DFT results

When Y2AsO3F3 (#2) is calculated with r2SCAN+D4, the mass density is 4.39 g/cc and the decomposition energy (negative if stable) is 66 meV per atom. When gamma-MnS is calculated with HSE06, the theoretical band gap is 3.9 eV. We ran GW (G₀W₀@PBE) on MgZnO2 (#187) and found that its theoretical band gap is 3.0 eV. Experimentally, Mg0.5Zn0.5O (alloy) has a band gap of 4.5 eV (film). When Cs2PoF6 (P31c) is calculated with HSE06, the net magnetic moment μ is 0.0 μB per atom. We ran PBE on Zr3Ge2 (#127) and found that its mass density is 7.11 g/cc, its decomposition energy (negative if stable) is -5 meV per atom, its cohesive energy per atom is 6.04 eV atom⁻¹ and its DOS(EF) is 0.83 per eV per atom. We ran PBEsol on HfRh2Cd (#225) (wavelength: 633, thickness: 10) and found that its minimum plasma energy over polarizations is 3.31 eV, its second-highest principal plasma energy divided by the highest is 1, its reflectivity R(λ = 633 nm) is 41 %, its Q_LSP (−ε′/ε″) at 633 nm is 0.00, its lightness in CIE L*a*b* colour space is 70 and its CIE a* is -3. We ran the learned potential PET-MAD, at its own relaxed structure and not DFT's on NaTlI (Cmcm) and found that its mean atomic volume of the MLFF-optimized structure is 34.36 A^3/atom, its E_f (MLIP energies, MLIP-relaxed geometries) is -0.918 eV atom⁻¹ and its formation energy with respect to competing phases, with relaxations and energies from the same ML interatomic potential is 75 meV per atom. When Li3NiMnO5 (#12) is calculated with r2SCAN+U, the volume is 8 A^3/atom. We ran PBEsol on RhPdSi (#189) (wavelength: 633, thickness: 10) and found that its minimum plasma energy over polarizations is 3.79 eV, its reflectivity R(λ = 633 nm) is 49 %, its Q_LSP (−ε′/ε″) at 633 nm is 0.03, its lightness in CIE L*a*b* colour space is 75, its CIE a* is 0.00 and its b* value is 2. When AcCuTl (#187) is calculated with PBE, the mass density is 9.88 g/cc, the decomposition energy (negative if stable) is 75 meV per atom, the cohesive energy per atom is 3.29 eV atom⁻¹ and the DOS(EF) is 0.79 per eV per atom. We ran r2SCAN+rVV10 on CdGa2Te2Cl4 (#10) (remark: without LO-TO splitting) and found that its maximum zone-center phonon frequency (no LO-TO splitting) is 401 cm-1. We ran a calculation of effective masses (r2SCAN on HSE06's structure, without spin-orbit coupling) on Mg3Ga2O6 (C2/m) and found that its direction-averaged hole mass is 1.91 m_0, its m*_DOS,e is 0.33 m_0, its effective electron mass mn* in the direction of lowest mass is 0.32 m_0, its heaviest principal electron mass is 0.35 m_0, its splitting between the lowest and next conduction bands at the conduction band minimum is 3.68 eV and its hole density-of-states effective mass is 4.63 m_0. When Li2ZnB2O5 (#4) is calculated with HSE06, the E_f is -2.3 eV atom⁻¹. We ran PBE on CaPd2Al3 (#191) and found that its E_f is -0.8 eV atom⁻¹. We ran r²SCAN on a (110) slab of LiSc2Ru (#225) and found that its vacuum work function is 3.7 eV. We ran MACE-MPA-0+D3(BJ) (machine-learned potential) on a sheet of NiClBr (two layers, turned 180°, Cl over Ni) and found that its interlayer binding energy of the bilayer is 0.213 J m-2. We ran r²SCAN on (H3O)CoCl3 (#173) and found that its volume is 16 A^3/atom. We ran the study of a defect (r2SCAN+rVV10, against HSE06's band edges) on the H interstitial (H_i) in Ca2BiI (#166) and found that its defect formation enthalpy at mid-gap EF under the growth conditions most favourable to the defect is 1.08 eV and its formation energy of interstitial H⁺ with the Fermi level at the valence band maximum is 0.96 eV. When KPH2 (#44) is calculated with r²SCAN, the mass density is 1.48 g/cc, the decomposition energy (negative if stable) is -48 meV per atom and the cohesive energy per atom is 2.58 eV atom⁻¹. When TlLaTeO6 (#149) is calculated with r²SCAN, the E_f is -1.8 eV atom⁻¹. When LiAu2 (Fd-3m) is calculated with r²SCAN, the mass density is 11.56 g/cc, the cohesive energy per atom is 3.14 eV atom⁻¹ and the DOS(EF) is 0.28 per eV per atom. We ran WC on LaPb3 (#221) and found that its N(E) within ~0.4 eV of EF is 0.606 states/eV per atom. We ran an optimally tuned hybrid with spin-orbit coupling on AgNO3 (#161) and found that its theoretical band gap is 5.5 eV. When Hf3MoRe5 (P-3m1) is calculated with r²SCAN, the net magnetic moment μ is 0.0 μB per atom. When BaZn (#221) is calculated with PBE+D3(BJ), the volume is 32 A^3/atom. We ran PBEsol on LuSc5Rh4 (#123) and found that its volume is 18 A^3/atom. When wurtzite BAs (#186) is calculated with GW (G₀W₀@PBE), the theoretical band gap is 1.7 eV. Measurements on BAs (cubic, F-43m) find a band gap of 1.81 eV. When CsMn2F6 (#74) is calculated with r2SCAN+U, the mass density is 3.97 g/cc and the decomposition energy (negative if stable) is 0 meV per atom. We ran r2SCAN, from the Fermi surface on La6RuPt (#11) and found that its mean plasma energy ħω_p is 1.86 eV. When a two-dimensional (2D) nanosheet of CdTiCl6 (#5) (2 layers thick) is calculated with HSEsol, the theoretical band gap is 3.3 eV. We ran r2SCAN+rVV10 on Li3TlTiSe4 (#215) and found that its volume is 28 A^3/atom. When BeO (#136) (shear strain of +2.25% between the [100] and [001] directions) is calculated with PBEsol+D3(BJ), the theoretical band gap is 7.2 eV. When unstrained BeO (wurtzite, P63mc) is measured, the band gap is 10.6 eV.